Computed values

CoAl(110)/Ta$_2$C(01$\bar{1}$2) by r2SCAN+rVV10 -> work of separation W$_{sep}$ 3.47 J m⁻², work of adhesion (capped at twice the metal surface energy) 3.47 J m⁻², contact angle 73 degrees, vertical distance across the interface 1.96 Å
hexagonal CaHfSe$_3$ in P6$_3$/mmc, no. 194 by HSE06 -> calculated band-gap energy (incl. SOC) 0.09 eV
trigonal Zr$_3$GaCN in P$\bar{3}$m1, no. 164 by r2SCAN -> Im ε$_{inter}$ at ħω = 0.5 eV 57, Im ε$_{inter}$ at ħω = 0.75 eV 41, Im ε$_{inter}$ at ħω = 1 eV 36, Im ε$_{inter}$ at ħω = 1.25 eV 26, Im ε$_{inter}$ at ħω = 1.5 eV 24, Im ε$_{inter}$ at ħω = 2 eV 19
orthorhombic NbRu$_3$P$_2$ in Pmc2$_1$, no. 26 by r2SCAN -> per-atom electron population of the occupied Nb(4d) states 4.2, centre of gravity of the occupied Nb 4d states with respect to the Fermi energy -3.18 eV, per-atom electron population of the occupied Ru(4d) states 7.2, centre of gravity of the occupied Ru 4d states with respect to the Fermi energy -3.15 eV, per-atom electron population of the occupied P(3p) states 3.4, centre of gravity of the occupied P 3p states with respect to the Fermi energy -5.75 eV
tetragonal Li$_8$Hg in I4/mmm, no. 139 by r2SCAN-L (remark: doubtful: the k-mesh, or the interpolation on it, may be too coarse) -> density of states within about 0.2 eV of the Fermi energy 0.394 states/eV per atom
cubic Cs$_2$TcI$_6$ in Fm$\bar{3}$m, no. 225 by r2SCAN+rVV10 -> molecular-field ordering temperature 24 K, Curie–Weiss temperature -71 K, total magnon bandwidth W$_{mag}$ 8.2 meV, maximum magnon velocity 7.1 km s⁻¹
trigonal BaSrZn$_2$O$_2$Se$_2$ in P3m1, no. 156, potassium atom occupying a barium lattice site by r2SCAN with HSE06 band edges (remark: further charges may be stable) -> unpaired-spin count for q = 0 1, unpaired-spin count for q = -1 0.00
NaLiHfBr6 in P-31c by r2SCAN+rVV10 -> EFG asymmetry (Hf) 0.00, magnitude of C$_Q$(Hf) 34.0 MHz, highest-frequency Hf NQR line 7.28 MHz, principal component of the electric field gradient at the bromine site 15.1 ×10²¹ V/m², EFG asymmetry (Br) 0.50, magnitude of C$_Q$(Br) 113 MHz
tetragonal Cu$_2$ZnHfS$_4$ in I$\bar{4}$2m, no. 121 by r2SCAN -> most intense Raman peak 373 cm^-1, strongest Raman peak area as % of total spectral area 33, scattering efficiency of the strongest Raman line 1500 ×10⁻⁹ per cm per sr, combined scattering efficiency of all Raman-active modes 4600 ×10⁻⁹ per cm per sr, mean ε$_∞$ 7.48
Sr(111)/diamond-structured C(110) by r2SCAN+rVV10 (remark: this method failed its lab check) -> work of separation W$_{sep}$ 2.85 J m⁻², work of adhesion (capped at twice the metal surface energy) 0.86 J m⁻², contact angle 0 degrees
HfSi(001) (Pnma)/Ru(10$\bar{1}$1) (P6$_3$/mmc) stack, fit 2 by r2SCAN+rVV10 -> work of separation W$_{sep}$ 4.55 J m⁻², minimum distance across the interface d$_{min}$ 2.33 Å, Φ(film) − Φ(substrate) -1.22 eV
wurtzite CdTe in P63mc, +3.6% shear strain between [11-20] and [1-100] by LDA -> electron effective mass 0.06 mₑ [measured: unstrained CdTe (zincblende, F-43m): electron mass = 0.1 m_e]
AlGeO3 in P-31m, O vacancy by r2SCAN with HSE06 band edges -> charge-state transition level (+2/+1) referenced to the VBM 1.35 eV, charge-state transition level (+2/+1) under the CBM 3.69 eV, charge-state transition level (+1/0) referenced to the VBM 1.73 eV, donor ionization energy (+1/0) 3.31 eV
monoclinic Zn$_2$Sn$_2$Sb$_3$P in C2, no. 5, fluorine interstitial defect by r2SCAN+rVV10 -> relaxation volume Ω$_{rel}$ of an interstitial fluorine atom -0.1 Å3, F-induced change in net cell magnetic moment (one atom added) 0.00 μ_B
beta-TeO$_3$, (0001) in-plane biaxial strain of +2.4%, no out-of-plane cell relaxation by HSE06 -> calculated E$_g$ 2.60 eV [measured: unstrained TeO3 (R-3c): band gap = 3.1 eV (reanalysis of a published diffuse reflectance spectrum)]
monoclinic TiPd$_2$Cu$_2$ in C2/m, no. 12 by r2SCAN -> principal component of the electric field gradient at the titanium site 1.92 ×10²¹ V/m², EFG asymmetry (Ti) 0.02, magnitude of C$_Q$(Ti) 11.5 MHz, highest-frequency Ti NQR line 2.45 MHz, principal component of the electric field gradient at the palladium site -6.92 ×10²¹ V/m², EFG asymmetry (Pd) 0.45
trigonal RbTlRe$_2$O$_8$ in P$\bar{3}$m1, no. 164 by r2SCAN with spin–orbit coupling -> spin splitting of the valence band 0.00 meV, linear-in-k valence-band spin-splitting parameter 0.00 eV Å, spin-orbit-induced spin splitting in the conduction band 0.00 meV, spin-splitting strength α in the conduction band 0.00 eV Å
(102)-oriented tetragonal DyNiSb$_2$ surface in P4/nmm, no. 129, spin polarisation off by r2SCAN -> surface energy per unit area 0.91 J m⁻²
orthorhombic TaBr$_2$F$_2$ in Immm, no. 71 by r2SCAN+rVV10 -> conduction-band effective mass along c 2.7 mₑ, electron effective mass along b 4.6 mₑ, electron effective mass along a 6.6 mₑ
orthorhombic YNiGa$_2$ in Cmmm, no. 65 by r2SCAN -> Im ε$_{inter}$ at ħω = 0.5 eV 28, Im ε$_{inter}$ at ħω = 0.75 eV 31, Im ε$_{inter}$ at ħω = 1 eV 24, Im ε$_{inter}$ at ħω = 1.25 eV 23, Im ε$_{inter}$ at ħω = 1.5 eV 19, Im ε$_{inter}$ at ħω = 2 eV 12
rhombohedral BaCd$_2$(PO$_4$)$_2$ in R$\bar{3}$, no. 148 by HSE06 -> calculated E$_g$ 4.47 eV
triclinic Mg$_4$TiN$_4$ in P$\bar{1}$, no. 2, oxygen atom occupying a nitrogen lattice site, Wyck. 2i, x/a = 0.34, y/b = 0.32, z/c = 0.53 by r2SCAN with HSE06 band edges (remark: further charges may be stable) -> donor ionization energy (+1/0) 0.04 eV
orthorhombic CaPd$_6$Sn$_6$ in Immm, no. 71 by r2SCAN -> reflectivity at 450 nm 55 %, reflectivity at 550 nm 56 %, reflectivity at 633 nm 57 %, reflectivity at 650 nm 56 %
monoclinic La$_3$Pt$_2$Au$_4$ in C2/m, no. 12 by r2SCAN -> free-carrier plasma energy without interband screening 3.63 eV, lowest unscreened intraband plasma energy over electric-field directions 3.09 eV, lowest bulk plasmon energy 11.44 eV, solar absorptance of an opaque sample 46 %, light transmittance τ$_v$ of a 10 nm layer 40 %, width of the photon-energy range with hyperbolic dispersion 0.00 eV
tetragonal La$_2$CoGaSn in P4/mmm, no. 123, 119Sn Mössbauer spectrum by r2SCAN -> Sn isomer shift relative to CaSnO$_3$ or SnO$_2$ 2.06 mm/s, quadrupole splitting ΔE$_Q$ of Sn 0.83 mm/s, principal component of the electric field gradient at the tin site -10.0 ×10²¹ V/m², EFG asymmetry (Sn) 0.00
tetragonal Zn$_4$O$_3$Se in I$\bar{4}$2m, no. 121 by PBEsol, with HSE06's band energies -> percentage of n-type resistivity due to acoustic-phonon scattering, rounded to the nearest 5% 10 %, electron transport lifetime τ$_{tr}$ 70 fs, electron mobility μ$_e$ along the most favorable axis, from full electron–phonon matrix elements 670 cm² V⁻¹ s⁻¹, thermopower magnitude at an electron density of 10¹⁸ cm⁻³ from the same model 230 uV/K, m*$_{DOS}$ (electrons, HSE06 bands) 0.19 mₑ, in-plane (basal) mobility of electrons in a uniaxial crystal 610 cm² V⁻¹ s⁻¹
BiGaZrO5 in C2/c, holes by HSE06 with spin–orbit coupling -> thermopower S with 1e+18 carriers/cm³ at room temperature 504 uV/K, thermopower S with 1e+19 carriers/cm³ at room temperature 308 uV/K, thermopower S with 1e+20 carriers/cm³ at room temperature 134 uV/K, thermopower S with 1e+21 carriers/cm³ at room temperature 64 uV/K
tetragonal LiCaMgPd$_{13}$Si$_2$ in P4mm, no. 99 by r2SCAN -> enthalpy of formation -0.52 eV per atom
LaY2Ni in Cmcm by r2SCAN -> principal component of the electric field gradient at the lanthanum site -9.04 ×10²¹ V/m², EFG asymmetry (La) 0.64, magnitude of C$_Q$(La) 45.0 MHz, highest-frequency La NQR line 9.24 MHz, principal component of the electric field gradient at the yttrium site -1.55 ×10²¹ V/m², EFG asymmetry (Y) 0.54
monoclinic Rb$_3$Sc$_2$PuSe$_6$ in C2/m, no. 12 by HSE06 -> calculated E$_g$ 1.99 eV
cubic Mn$_3$Ge in Fm$\bar{3}$m, no. 225 by HSE06 -> magnetic moment per atom 3.08 μB/atom [measured: Mn3Ge (D0_22, I4/mmm): saturation moment per atom = 0.23 μB (298 K, composition Mn3.4Ge)]
tetragonal TiNi$_2$Si$_2$ in I4/mmm, no. 139 by r2SCAN (remark: metallic, and in good metals electrons carry most of the heat) -> B/G 2.56, longitudinal sound velocity 6.85 km s⁻¹, shear-wave speed c$_s$ 3.47 km s⁻¹, average sound velocity 3.89 km s⁻¹, Debye temperature (Θ$_D$) 497 K, theoretical minimum κ$_L$ 1.4 W/mK